Simulation summary

Q: What does WC give for SnNi₃S₄ (space group P4̄3m, #215)?
A: The electronic density of states near the Fermi level (within about 0.2 eV) is 0.880 states/eV per atom.

Task: estimate the r²SCAN result for BaLaCuO₄ (space group I4mm, #107) (under biaxial strain of +3% in the (001) plane).
Answer: electronic density of states near the Fermi level (within about 0.2 eV) 0.226 states/eV per atom, strain energy per atom 12.17 meV per atom and mean biaxial stress (tension positive) 4.711 GPa

Q: What does r²SCAN give for the (100) Ir₃Co surface (space group Imm2, #44) (6.7 Å thin film)?
A: The electronic density of states near the Fermi level (within about 0.2 eV) is 1.134 states/eV per atom, the spin polarization near E_F is -16.99 % and the largest local magnetic moment (spin contribution) is 2.269 μ_B.

Q: What does PBEsol give for NiSi (nickel monosilicide) (space group C2/m, #12) (lattice fixed to that of PtSi)?
A: The electronic density of states near the Fermi level (within about 0.2 eV) is 0.491 states/eV per atom, the Fermi-surface average of v_F is 6.705 10⁵ m/s, the isotropically averaged Drude plasma energy is 6.211 eV and the direction-averaged ρλ is 9.340 10⁻¹⁶ Ω m².
Measurements on unstrained NiSi (Pnma) find a plasma energy of 3.8 eV (Drude fit to optical constants).